{"compound": "InNi₂Ca₂", "space_group": "C2/c", "method": "r2SCAN", "colour CIELAB (L*)": 81, "colour CIELAB (a*)": -1, "colour CIELAB (b*)": 6, "colour CIELAB (C*)": 6}
{"compound": "VTiN", "space_group": "P4/mmm", "method": "PBEsol", "bulk modulus [GPa]": 245}
{"compound": "La6N2O2Se3S", "space_group": "Cm", "method": "PBEsol", "formation energy [eV per atom]": -2.33}
{"compound": "VAlMgO₄", "space_group": "Imma", "method": "r2SCAN", "calculated band gap [eV]": 0.63}
{"compound": "Mg₄Te₃S", "space_group": "P3m1", "system": "(112̄0) face", "method": "r2SCAN+rVV10", "surface ionization energy [eV]": 6.03}
{"compound": "LuHCl", "space_group": "R3̄m", "system": "n-type conduction", "method": "r2SCAN + spin-orbit coupling", "remark": "The undoped crystal's own electrons and holes change the coefficient by 10 μV/K or more up to 10²¹ per cm³ at 300 K, up to 10²¹ at 600 K and up to 10²¹ at 900 K, and the second set's often at heavier doping and lower temperature too. Those values hang on the overlap, and on giving electrons and holes the same relaxation time. r2SCAN can close a real gap. HSE06 gives these bands no gap", "Seebeck coefficient at 900 K (doping 1e+18 per cm³) [μV/K]": -35, "Seebeck coefficient at 900 K (doping 1e+19 per cm³) [μV/K]": -35, "Seebeck coefficient at 900 K (doping 1e+20 per cm³) [μV/K]": -38, "Seebeck coefficient at 900 K (doping 1e+21 per cm³) [μV/K]": -46}
{"compound": "CaB₂S₄", "space_group": "Cccm", "system": "calculated at 300 K", "method": "r2SCAN", "frequency below which heat is carried (50%) [cm-1]": 105, "frequency below which heat is carried (90%) [cm-1]": 273}
{"compound": "PtK₃F₇", "space_group": "P4/mbm", "method": "r2SCAN", "volume [Å³ per atom]": 16.1}
{"compound": "C26H32N4O8Zn", "space_group": "P-1", "system": "electrons", "method": "r2SCAN + spin-orbit coupling", "Seebeck coefficient at 900 K (doping 1e+18 per cm³) [μV/K]": -742, "Seebeck coefficient at 900 K (doping 1e+19 per cm³) [μV/K]": -544, "Seebeck coefficient at 900 K (doping 1e+20 per cm³) [μV/K]": -345, "Seebeck coefficient at 900 K (doping 1e+21 per cm³) [μV/K]": -138}
{"compound": "Sr2Au4Ga3Al", "space_group": "P-4m2", "method": "r2SCAN", "states at the Fermi level per eV per atom of its element (Sr 4d)": 0.50, "states at the Fermi level per eV per atom of its element (Au 5d)": 0.095, "states at the Fermi level per eV per atom of its element (Ga 4s)": 0.044, "states at the Fermi level per eV per atom of its element (Ga 4p)": 0.56, "states at the Fermi level per eV per atom of its element (Al 3p)": 0.47}
{"compound": "TiAlYSrO₆", "space_group": "R3", "method": "a fit to the RPA's screening (on r2SCAN's bands)", "inverse range of the screening [Å⁻¹]": 1.48}
{"compound": "Ba₃PN", "space_group": "P6₃/mmc", "method": "r2SCAN+rVV10", "volume [Å³ per atom]": 28.9}
{"compound": "CaZnF4", "space_group": "I41/a", "system": "La on Ca's site, in the growth that favours it most", "method": "r2SCAN with HSE06 band edges", "remark": "further charges may be stable", "formation energy with Fermi level at valence band top (charge +1) [eV]": -4.94}
{"compound": "MgCr2Ir3", "space_group": "P4/mmm", "method": "r2SCAN", "states at Fermi level with spin-orbit coupling [per eV per atom]": 0.69, "cohesive energy with spin-orbit coupling [eV/atom]": 4.91}
{"compound": "Zn₇MgO₈", "space_group": "P3m1", "system": "neutral vacant Mg site (VMg), in the magnesium-rich limit", "method": "r2SCAN", "formation energy [eV]": 8.66}
{"compound": "Ag₂GeO₃", "space_group": "P2₁2₁2₁", "method": "r2SCAN", "bulk modulus [GPa]": 89}
{"compound": "AlCr₂Si₃", "space_group": "P4mm", "method": "r2SCAN", "remark": "metallic, and in good metals electrons carry most of the heat", "bulk over shear modulus": 1.46, "longitudinal sound speed [km/s]": 8.58, "transverse sound speed [km/s]": 5.13, "mean sound speed [km/s]": 5.68, "Debye temperature [K]": 736, "minimum lattice thermal conductivity [W/(m K)]": 2.0}
{"compound": "Y3Cu8In", "space_group": "R3m", "method": "r2SCAN", "interband ε2 (0.5 eV)": 103, "interband ε2 (0.75 eV)": 59, "interband ε2 (1 eV)": 43, "interband ε2 (1.25 eV)": 33, "interband ε2 (1.5 eV)": 24, "interband ε2 (2 eV)": 18}
{"compound": "HgMg₂S₃", "space_group": "Cc", "method": "PBEsol+D3", "calculated band gap [eV]": 1.98}
{"compound": "ZnCN₂", "space_group": "R3̄m", "system": "holes", "method": "HSE06 + spin-orbit coupling", "highest power factor over relaxation time (300 K) [×10¹⁰ W/(m K² s)]": 64, "highest power factor over relaxation time (600 K) [×10¹⁰ W/(m K² s)]": 120, "highest power factor over relaxation time (900 K) [×10¹⁰ W/(m K² s)]": 160}
{"compound": "anatase TiO₂", "system": "(001) plane strained biaxially by +0.8%", "measured": "TiO2 (I41/amd): thermal conductivity = 13.9 W/(m K) (film, 345 nm, in the basal plane, 295 K, beam-offset time-domain thermoreflectance), thermal conductivity = 4.3 W/(m K) (film, 345 nm, along c, 295 K, time-domain thermoreflectance); TiO2 (anatase, I41/amd): thermal conductivity = 5.7 W/(m K) (300 nm polycrystalline sputtered film, through-thickness, electrical conductivity below 3 S/m, pulsed light heating thermoreflectance)", "method": "PBEsol", "lowest optical phonon at the zone centre (negative if imaginary) [cm⁻¹]": 125.6, "mean lattice thermal conductivity at 300 K [W/(m K)]": 8.457, "lattice thermal conductivity across the c axis at 300 K [W/(m K)]": 10.09, "lattice thermal conductivity along the c axis at 300 K [W/(m K)]": 5.200, "mean lattice thermal conductivity at 300 K with a single isotope of each element [W/(m K)]": 8.479}
{"compound": "Cs2KOsO6", "space_group": "P-421m", "method": "r2SCAN", "formation energy [eV per atom]": -1.45}
{"compound": "PbAg₇", "space_group": "Fm3̄m", "method": "r2SCAN+rVV10", "remark": "doubtful: the k-mesh, or the interpolation on it, may be too coarse", "density of states within about 0.2 eV of the Fermi level [states/eV per atom]": 0.265}
{"compound": "AgLi₂F₃", "space_group": "P3̄m1", "system": "at p = 3 GPa", "method": "r2SCAN", "median energy of the optical transitions [eV]": 9.981}
{"compound": "ZrSSe", "space_group": "P2₁/m", "method": "optPBE-vdW", "lowest optical phonon at the zone centre (negative if imaginary) [cm⁻¹]": 62.85}
{"compound": "Zn₄Au₃CuLa₂", "space_group": "P4̄m2", "method": "r2SCAN", "mean Bader basin volume (La) [Å³]": 22.6, "mean Bader basin volume (Cu) [Å³]": 17.2, "mean Bader basin volume (Au) [Å³]": 26.0, "mean Bader basin volume (Zn) [Å³]": 15.2}
{"compound": "PrSeF", "space_group": "P4/nmm", "system": "keeping the PrSF lattice", "method": "PBEsol", "lowest optical phonon at the zone centre (negative if imaginary) [cm⁻¹]": 87.51}
{"compound": "In₉Cu₂Ba₃", "space_group": "Immm", "method": "r2SCAN", "field gradient Vzz (Cu) [×10²¹ V/m²]": -1.22, "field gradient's asymmetry (Cu)": 0.43, "quadrupole coupling size (Cu) [MHz]": 6.51, "highest NQR line (Cu) [MHz]": 3.35}
{"compound": "Cs₂NaCoC₆N₆", "space_group": "P2₁/c", "method": "r2SCAN", "mean Bader charge (Cs) [e]": 0.91, "mean Bader charge (Na) [e]": 0.90, "mean Bader charge (Co) [e]": 1.01, "mean Bader charge (C) [e]": 0.85, "mean Bader charge (N) [e]": -1.47}
{"compound": "GaSe", "space_group": "C2/m", "measured": "GaSe (P-6m2): bulk modulus = 34 GPa (give or take 2, by compression)", "method": "r2SCAN+rVV10", "bulk modulus [GPa]": 28}
{"compound": "ZnGeF₄", "space_group": "P1̄", "method": "r2SCAN+rVV10", "energy above hull [meV/atom]": 76, "cohesive energy [eV/atom]": 3.92, "density [g/cm³]": 4.53}
{"compound": "AlAgIrMg", "space_group": "F4̄3m", "system": "keeping the MgIrRhAl lattice", "method": "rev-vdW-DF2", "lowest optical phonon at the zone centre (negative if imaginary) [cm⁻¹]": 142.8}